K4OI2 [I4/mmm] / HSE / calculated band gap 2.53 eV
In3CuSb2Te2 [P-4m2] / r2SCAN+rVV10 / calculated band gap 0.13 eV
SnPdRh [Pnma] / r²SCAN / calculated band gap 0.00 eV
HfInNiSe3 [Cmcm] / HSE / calculated band gap 0.85 eV
Li2MoSiN4 [I-4] / HSE / calculated band gap 3.13 eV
indium(II) telluride (InTe) [R3m] / HSE / calculated band gap 1.02 eV; vs lab value: InTe (tetragonal TlSe-type, I4/mcm): band gap 0.4 eV (77 K, scanning tunnelling spectroscopy)
MgLiCuSnSTe3 [P1] / evGW@r2SCAN / calculated band gap 1.55 eV
CaGeSe2 [Pm] / SCAN+rVV10 / calculated band gap 1.00 eV
Sn3HfSe8 [P-3m1] / GW (G₀W₀@HSE06) / calculated band gap 0.99 eV
Mg6TiSe8 [Fm-3m] / TM / calculated band gap 0.86 eV
Sr5Ge3 [I4/mcm] / r²SCAN / calculated band gap 0.00 eV
GaAlIn2B2P6 [P1] / r2SCAN+rVV10 / calculated band gap 0.78 eV
Ni3Y2Si [P63/mmc] / r²SCAN / calculated band gap 0.00 eV
C13H20N2O [P-1] / r2SCAN+rVV10 / calculated band gap 4.39 eV
AlPd3Ba3 [Cmcm] / r²SCAN / calculated band gap 0.00 eV
Pt3Al [Fm-3m] / HSE / calculated band gap 0.00 eV